Computed values

crystal, space group, system, functional, remark, result, experimental value
double perovskite Ca2MnO6W, -, -, r²SCAN+U shifted to the HSE06 gap, -, zero-frequency electronic refractive index 2.14; electronic contribution to the dielectric constant 4.60; refractive index n (λ = 589 nm) 2.24; double refraction at long wavelengths 0.026; optical birefringence at 589 nm 0.032; Abbe coefficient 14, -
tetragonal La2RhTl8, No. 123, -, DFT (r2SCAN), -, unscreened intraband plasma energy 4.20 eV; smallest principal Drude plasma energy ħω_p 3.45 eV; first (lowest) plasmon energy 10.85 eV; quasi-static Q_LSPR (−ε1/ε2) at 633 nm 0.76; solar absorptivity of the opaque material 30 %; T_lum (film thickness 10 nm) 27 %, -
rhombohedral Be2Cl8K2Sr, No. 166, -, DFT (r2SCAN), -, calculated minimum direct energy gap 5.82 eV, -
rhombohedral BaBe2F8V, No. 148, -, r²SCAN+U, -, effective mass of electrons 0.56 m0, -
trigonal CsI6NpV, No. 149, -, r²SCAN+U+rVV10, -, density ρ 4.50 g cm⁻³, -
monoclinic MgO6PdY2, No. 14, hole-type charge carriers, HSE06 with spin–orbit coupling, -, thermoelectric power at 900 K and a carrier density of 1e+18 cm⁻³ 819 μV/K; thermoelectric power at 900 K and a carrier density of 1e+19 cm⁻³ 620 μV/K; thermoelectric power at 900 K and a carrier density of 1e+20 cm⁻³ 423 μV/K; thermoelectric power at 900 K and a carrier density of 1e+21 cm⁻³ 228 μV/K, -
trigonal AlP2Sc, No. 156, -, r²SCAN+rVV10, -, magnetic moment 0.00 μ_B/atom, -
tetragonal Ir2MgSc3, No. 123, -, DFT (r2SCAN), -, width of the hyperbolic frequency range 0.00 eV; avg. Im ε_inter for λ from 800 to 2500 nm 37, -
monoclinic C2Ta3Zr, No. 12, -, SCAN, -, DOS near EF (about ±0.4 eV) 0.476 states/eV per atom, -
monoclinic F12ThZr2, No. 12, hole-type charge carriers, r²SCAN with spin–orbit coupling, "The holes are so heavy that they may hop rather than move in bands, which the calculation assumes", largest ratio of power factor to scattering time at 300 K 7.9 ×10¹⁰ W/(m K² s); largest ratio of power factor to scattering time at 600 K 7.1 ×10¹⁰ W/(m K² s); largest ratio of power factor to scattering time at 900 K 6.3 ×10¹⁰ W/(m K² s), -
orthorhombic Cu2GeTe3(121) on tetragonal TiSb2(112), -, -, r²SCAN+rVV10, -, work of separation 0.95 J/m^2; shortest distance across the interface 2.57 Å; work function difference (Cu2GeTe3 minus TiSb2) 0.67 eV, -
Cu3SbSe4, I-42m, -, DFT (r2SCAN), -, V/N 22.6 Å^3/atom, volume 22.59 Å³/atom (diffraction)